Crystal	Symmetry	Case	measured	Theory	Remark	Result
lanthanum scandium rhodium phosphide (La₂ScRh₄P₃)	P-4m2, #115	-	-	r²SCAN	-	reflectance (450 nm) 49 %; reflectance (550 nm) 44 %; reflectance (633 nm) 43 %; reflectance (650 nm) 43 %
NaIn(CO3)2	R-3	-	-	r²SCAN	-	electronic permittivity 2.76; lowest optical vibration at Γ 143 cm⁻¹; highest vibration at Γ, with the longitudinal shift 1574 cm⁻¹; mean frequency of the polar vibrations 186 cm⁻¹
LaYTl2S4	P2/m	+2.4% biaxial strain in the (001) plane, other dimensions held	-	MS1	-	energy relative to the unstrained cell 10.04 meV/atom; mean in-plane stress, positive in tension 2.432 GPa
La₂Au₃InGa₄ intermetallic	P-4m2, #115	-	-	r²SCAN	-	nearest neighbours (Au–Ga) 2.51 Å; nearest neighbours (In–Ga) 2.72 Å; nearest neighbours (La–Ga) 3.36 Å
magnesium zinc nitride (MgZn₂N₂)	P-3m1, #164	native N interstitial, in equilibrium with the phases into which the crystal would decompose	-	r2SCAN with HSE06 band edges	-	formation energy with Fermi level at valence band top (charge 0) 2.84 eV; formation energy with Fermi level at valence band top (charge -1) 4.35 eV
CaAu₂GeS₄	I222, #23	-	-	r2SCAN+rVV10	-	mean Bader charge (Ca) 1.56 e; mean Bader charge (Au) 0.09 e; mean Bader charge (Ge) 1.36 e; mean Bader charge (S) -0.78 e
Tm2V2O7	Fd-3m	-	-	r2SCAN+U and HSE06	-	static permittivity 123.0
Cu2MnSbO4	P-3m1	-	-	r2SCAN+U	elastically unstable	density 5.51 g/cm³
cesium copper iodide (CsCu₂I₃)	Cmcm, #63	-	-	HSE	-	electronic permittivity 4.00; refractive index 2.00; birefringence 0.066; reflectance below the gap 0.111; electronic polarisability 24.3 Å³ per formula unit
Zr3VAu2	Cm	-	-	GGA-PBEsol	-	energy of formation -0.25 eV per atom
copper gallium zirconium telluride (CuGaZrTe₃)	P2₁/m, #11	-	-	r2SCAN+rVV10	-	mean Bader charge (Cu) 0.13 e; mean Bader charge (Ga) 0.51 e; mean Bader charge (Zr) 1.74 e; mean Bader charge (Te) -0.79 e
cubic PtAl (100)/orthorhombic Mo₂C (111)	-	-	-	r2SCAN+rVV10	-	work of separation 3.38 J/m²; shortest distance across 2.17 Å; contact potential 0.448 eV
barium gallium tin phosphide (Ba₂GaSnP)	P2₁/m, #11	-	-	r2SCAN + spin-orbit coupling	The undoped crystal's own electrons and holes change the coefficient by 10 μV/K or more up to 10¹⁹ per cm³ at 300 K, up to 10²⁰ at 600 K and up to 10²⁰ at 900 K, and the second set's often at heavier doping and lower temperature too. Those values hang on the gap, and on giving electrons and holes the same relaxation time. r2SCAN usually makes a gap too narrow. HSE06 gives these bands a gap of 0.25 eV	undoped conductivity over relaxation time (best conducting, 300 K) 2.9 ×10¹⁸ per Ω m s; undoped conductivity over relaxation time (best conducting, 600 K) 11 ×10¹⁸ per Ω m s; undoped conductivity over relaxation time (best conducting, 900 K) 20 ×10¹⁸ per Ω m s; undoped conductivity over relaxation time (second, 300 K) 0.78 ×10¹⁸ per Ω m s; undoped conductivity over relaxation time (second, 600 K) 2.6 ×10¹⁸ per Ω m s; undoped conductivity over relaxation time (second, 900 K) 4.5 ×10¹⁸ per Ω m s
ZrSnO4	C2/m	-	-	HSE	-	mean distance from Sn to its 6 nearest neighbours 2.070 Å; mean distance from Zr to its 6 nearest neighbours 2.123 Å
K₂AuSbCl₆	P1, #1	-	-	r2SCAN+rVV10	-	nearest neighbours (Au–Cl) 2.28 Å; nearest neighbours (Sb–Cl) 2.48 Å; nearest neighbours (K–Cl) 3.07 Å
L12 VRh₃	-	-	volume 13.55 Å³/atom (diffraction)	PET-MAD-S 1.6 (machine-learned potential)	-	volume 13.4 Å³ per atom
Mo3S3SeTe2	Cm	sheet, 1 layer	-	HSE12s	doubtful	surface electron affinity 3.39 eV
Ti₅WZn₂ intermetallic	I4/mmm, #139	-	-	GGA-PBEsol	-	density of states within about 0.2 eV of the Fermi level 1.392 states/eV per atom
calcium iridium palladium silicide (CaIrPdSi₂)	I-4m2, #119	Mössbauer hyperfine parameters of 193Ir	-	r²SCAN	-	isomer shift against Ir metal (Ir) 0.00 mm/s
dinickel boride	I4/mcm, #140	-	volume 8.82 Å³/atom (diffraction)	r²SCAN	-	volume 8.5 Å³ per atom
samarium europium copper sulfide (SmEuCuS₃)	Pnma, #62	-	-	r²SCAN	-	field gradient Vzz (Eu) -3.49 ×10²¹ V/m²; field gradient's asymmetry (Eu) 0.34; quadrupole coupling size (Eu) 76.3 MHz; highest NQR line (Eu) 22.4 MHz; field gradient Vzz (Cu) -0.98 ×10²¹ V/m²; field gradient's asymmetry (Cu) 0.08
magnesium cadmium sulfide (Mg₃CdS₄)	P-43m, #215	(211) surface plane, terminated by a half-occupied layer of Mg₂S₂, with MgCdS₂ beneath, from the bulk band edges	-	r²SCAN	-	surface ionization energy 6.72 eV
strontium magnesium hydride (Sr₂Mg₃H₁₀)	C2/m, #12	-	-	r2SCAN shifted to the HSE06 gap	-	refractive index at 589 nm (at 35° from c) 1.99; refractive index at 589 nm (at 14° from a) 2.01; refractive index at 589 nm (along b) 2.01
potassium thorium copper phosphide (KThCu₂P₂)	P-3m1, #164	-	-	r²SCAN	-	states at the Fermi level per eV per atom of its element (Th 6d) 0.98; states at the Fermi level per eV per atom of its element (Th 5f) 0.26; states at the Fermi level per eV per atom of its element (Cu 3d) 0.080; states at the Fermi level per eV per atom of its element (P 3p) 0.18
barium zinc indium oxide (BaZn₃In₂O₇)	P6₃mc, #186	-	-	r2SCAN shifted to the HSE06 gap	-	refractive index at long wavelengths 1.96; electronic permittivity 3.84; refractive index at 589 nm 2.04; birefringence at long wavelengths 0.004; birefringence at 589 nm 0.002; onset of direct absorption at 1 per μm 2.73 eV
bismuth uranium nitride (BiU₃N₄)	P4/mmm, #123	-	-	r²SCAN	-	magnetisation 0.086 T; spin polarisation at Fermi level 80 %
Zr2SnSe6	P-3m1	-	-	HSE06+D3(BJ)	-	calculated smallest direct gap 1.573 eV
gallium aluminum nitride (Ga₂AlN₃)	Imm2, #44	-	Ga2AlN3 (alloy, P63mc): band gap 4.09 eV (film, photoluminescence peak)	DD-RSH-CAM	-	calculated band gap by DD-RSH-CAM 4.33 eV
cubic FeCo (110)/cubic Sc₂O₃ (110) stack	-	-	-	r2SCAN+rVV10 with HSE06 band edges	this method failed a lab check: a barrier's change between two metals on one substrate	electron barrier 1.96 eV; hole barrier 3.73 eV
potassium strontium plutonium chloride (KSrPuCl₆)	P-31c, #163	-	-	r2SCAN+U	-	site moments (Pu) 4.72 μB
Ni₅Ag₃ intermetallic	Cmmm, #65	-	-	r²SCAN	-	resistivity times mean free path along worst axis 10.4 ×10⁻¹⁶ Ω m²; spin polarisation of current 65 %
thallium rhodium fluoride (TlRhF₆)	R-3, #148	-	-	N12	doubtful	hole mass (harmonic mean over directions) 6.300 m_e